Crystal; Symmetry; experimental value; Method; Result
Ba3NiRuSbO9; P-3m1; -; HSE06; "magnitude of the largest Ni magnetic moment within atomic spheres 1.74 μ_B; magnitude of the largest Ru magnetic moment within atomic spheres 1.50 μ_B; magnitude of the largest O magnetic moment within atomic spheres 0.26 μ_B"
Rb₂YOs₃O₁₂; #166; -; HSE06; "magnitude of the largest Os magnetic moment within atomic spheres 0.28 μ_B; magnitude of the largest O magnetic moment within atomic spheres 0.12 μ_B"
CaLa₂CoO₆; #2; -; HSE06; magnitude of the largest Co magnetic moment within atomic spheres 1.02 μ_B
K₃PbCe₂S₆; #12; -; HSE06; magnitude of the largest Ce magnetic moment within atomic spheres 0.65 μ_B
KMoF₆; #71; -; HSE06; magnitude of the largest Mo magnetic moment within atomic spheres 0.53 μ_B
K₂MoBrCl₆; #1; -; HSE06; "magnitude of the largest Mo magnetic moment within atomic spheres 1.29 μ_B; magnitude of the largest Br magnetic moment within atomic spheres 0.51 μ_B; magnitude of the largest Cl magnetic moment within atomic spheres 0.19 μ_B"
Sr2CuTeO6; I4/m; ordered moment 0.69 μB (for Cu, at 1.5 K, by neutron diffraction); HSE06; magnitude of the largest Cu magnetic moment within atomic spheres 0.77 μ_B
Li₂AgTiF₈; #65; -; HSE06; "magnitude of the largest Ag magnetic moment within atomic spheres 0.59 μ_B; magnitude of the largest F magnetic moment within atomic spheres 0.12 μ_B"
Sr₂CuO₂(CO₃); #121; -; HSE06; magnitude of the largest Cu magnetic moment within atomic spheres 0.68 μ_B
Sr₂AgPtO₆; #14; -; HSE06; "magnitude of the largest Ag magnetic moment within atomic spheres 0.61 μ_B; magnitude of the largest Pt magnetic moment within atomic spheres 0.52 μ_B; magnitude of the largest O magnetic moment within atomic spheres 0.30 μ_B"
CsKRhCl₆; #149; -; HSE06; magnitude of the largest Rh magnetic moment within atomic spheres 0.68 μ_B
Na2Tl2CoF6; C2/m; -; HSE06; magnitude of the largest Co magnetic moment within atomic spheres 2.66 μ_B
Cs₂KVOF₅; #107; -; HSE06; magnitude of the largest V magnetic moment within atomic spheres 0.74 μ_B
Cu2Co3Mn3O16; Cm; -; HSE06; "magnitude of the largest Mn magnetic moment within atomic spheres 2.62 μ_B; magnitude of the largest Co magnetic moment within atomic spheres 0.97 μ_B; magnitude of the largest O magnetic moment within atomic spheres 0.53 μ_B"
Cs₂IrTe₃O₁₂; #12; -; HSE06; magnitude of the largest Ir magnetic moment within atomic spheres 0.50 μ_B
CsNiPaSe₃; #11; -; HSE06; "magnitude of the largest Ni magnetic moment within atomic spheres 0.94 μ_B; magnitude of the largest Pa magnetic moment within atomic spheres 0.86 μ_B"
Li₃Mn₂FeO₆; #12; -; HSE06; "magnitude of the largest Fe magnetic moment within atomic spheres 3.96 μ_B; magnitude of the largest Mn magnetic moment within atomic spheres 3.29 μ_B; magnitude of the largest O magnetic moment within atomic spheres 0.20 μ_B"
Y2MgMnO6; C2/m; -; HSE06; magnitude of the largest Mn magnetic moment within atomic spheres 2.59 μ_B
NaNiScF6; P-31c; -; HSE06; magnitude of the largest Ni magnetic moment within atomic spheres 1.76 μ_B
Zn₂Mn₃O₈; #12; -; HSE06; magnitude of the largest Mn magnetic moment within atomic spheres 2.65 μ_B
MnZrF6·5H2O; C2; -; HSE06; magnitude of the largest Mn magnetic moment within atomic spheres 4.26 μ_B
CsLaCo₂Br₈; #148; -; HSE06; magnitude of the largest Co magnetic moment within atomic spheres 2.59 μ_B
SrPaNb2O8; I-4; -; HSE06; magnitude of the largest Pa magnetic moment within atomic spheres 0.83 μ_B
Rb₂UI₅Cl; #107; -; HSE06; magnitude of the largest U magnetic moment within atomic spheres 1.93 μ_B